Q: What does r²SCAN+U give for tephroite (Mn2SiO4)?
A: The ratio of bulk modulus to shear modulus is 2.43, the P-wave velocity VP is 6.96 km s⁻¹, the transverse wave speed cT is 3.59 km s⁻¹, the average elastic wave velocity vm is 4.01 km s⁻¹, the Debye temperature is 528 K and the amorphous limit of the lattice thermal conductivity is 1.5 W/mK.
Experimentally, it has a longitudinal speed of sound of 6.988 km/s (olivine, single crystal, 298 K, Hill average of single-crystal constants, resonance), a transverse speed of sound of 3.636 km/s (olivine, single crystal, 298 K, Hill average of single-crystal constants, resonance), a mean speed of sound of 4.05 km/s (measured elastic constants) and a Debye temperature of 535.2 K (olivine, single crystal, 298 K, from elastic constants, Hill average of single-crystal constants, resonance).

Task: estimate the r²SCAN+rVV10 result for MoTe4Br [P-1, triclinic].
Answer: ratio of bulk modulus to shear modulus 2.14, P-wave velocity VP 2.51 km s⁻¹, transverse wave speed cT 1.35 km s⁻¹, average elastic wave velocity vm 1.50 km s⁻¹, Debye temperature 143 K and amorphous limit of the lattice thermal conductivity 0.30 W/mK

Task: estimate the r2SCAN meta-GGA result for La4NiPd3 [Pmm2] (remark: metallic, and in good metals electrons carry most of the heat).
Answer: ratio of bulk modulus to shear modulus 3.93, P-wave velocity VP 3.42 km s⁻¹, transverse wave speed cT 1.49 km s⁻¹, average elastic wave velocity vm 1.68 km s⁻¹, Debye temperature 171 K and amorphous limit of the lattice thermal conductivity 0.42 W/mK

Q: What does r²SCAN+U give for Fe3V(PO4)4 [Pm]?
A: The ratio of bulk modulus to shear modulus is 1.17, the P-wave velocity VP is 6.08 km s⁻¹, the transverse wave speed cT is 3.84 km s⁻¹, the average elastic wave velocity vm is 4.23 km s⁻¹, the Debye temperature is 557 K and the amorphous limit of the lattice thermal conductivity is 1.5 W/mK.

Q: What does r²SCAN+U give for Fe2GeO5 [P-1, triclinic]?
A: The ratio of bulk modulus to shear modulus is 1.92, the P-wave velocity VP is 7.00 km s⁻¹, the transverse wave speed cT is 3.88 km s⁻¹, the average elastic wave velocity vm is 4.33 km s⁻¹, the Debye temperature is 578 K and the amorphous limit of the lattice thermal conductivity is 1.7 W/mK.

Task: estimate the r2SCAN meta-GGA result for IrCr4W [F-43m, cubic] (remark: metallic, and in good metals electrons carry most of the heat).
Answer: ratio of bulk modulus to shear modulus 2.57, P-wave velocity VP 5.72 km s⁻¹, transverse wave speed cT 2.89 km s⁻¹, average elastic wave velocity vm 3.25 km s⁻¹, Debye temperature 416 K and amorphous limit of the lattice thermal conductivity 1.2 W/mK

Task: estimate the r2SCAN meta-GGA result for Ir3RhLa2 [R-3m, rhombohedral] (remark: metallic, and in good metals electrons carry most of the heat).
Answer: ratio of bulk modulus to shear modulus 2.87, P-wave velocity VP 4.30 km s⁻¹, transverse wave speed cT 2.10 km s⁻¹, average elastic wave velocity vm 2.36 km s⁻¹, Debye temperature 263 K and amorphous limit of the lattice thermal conductivity 0.66 W/mK

Q: What does r²SCAN+U give for Pb3FeF9·H2O [P-1]?
A: The ratio of bulk modulus to shear modulus is 2.47, the P-wave velocity VP is 3.45 km s⁻¹, the transverse wave speed cT is 1.77 km s⁻¹, the average elastic wave velocity vm is 1.98 km s⁻¹, the Debye temperature is 248 K and the amorphous limit of the lattice thermal conductivity is 0.69 W/mK.

Q: What does r2SCAN meta-GGA give for Zn11MnLa [C2/m, monoclinic] (remark: metallic, and in good metals electrons carry most of the heat)?
A: The ratio of bulk modulus to shear modulus is 1.61, the P-wave velocity VP is 4.62 km s⁻¹, the transverse wave speed cT is 2.70 km s⁻¹, the average elastic wave velocity vm is 2.99 km s⁻¹, the Debye temperature is 354 K and the amorphous limit of the lattice thermal conductivity is 0.88 W/mK.

Task: estimate the r2SCAN meta-GGA result for ErPS [Pnma].
Answer: ratio of bulk modulus to shear modulus 1.51, P-wave velocity VP 5.08 km s⁻¹, transverse wave speed cT 3.01 km s⁻¹, average elastic wave velocity vm 3.34 km s⁻¹, Debye temperature 370 K and amorphous limit of the lattice thermal conductivity 0.86 W/mK

Task: estimate the r2SCAN meta-GGA result for Al5InSr4Ba [P-6m2, hexagonal] (remark: metallic, and in good metals electrons carry most of the heat).
Answer: ratio of bulk modulus to shear modulus 1.69, P-wave velocity VP 4.07 km s⁻¹, transverse wave speed cT 2.34 km s⁻¹, average elastic wave velocity vm 2.60 km s⁻¹, Debye temperature 249 K and amorphous limit of the lattice thermal conductivity 0.50 W/mK

Task: estimate the r2SCAN meta-GGA result for InAs3 [R-3m, rhombohedral] (remark: metallic, and in good metals electrons carry most of the heat).
Answer: ratio of bulk modulus to shear modulus 2.33, P-wave velocity VP 3.58 km s⁻¹, transverse wave speed cT 1.87 km s⁻¹, average elastic wave velocity vm 2.09 km s⁻¹, Debye temperature 217 K and amorphous limit of the lattice thermal conductivity 0.50 W/mK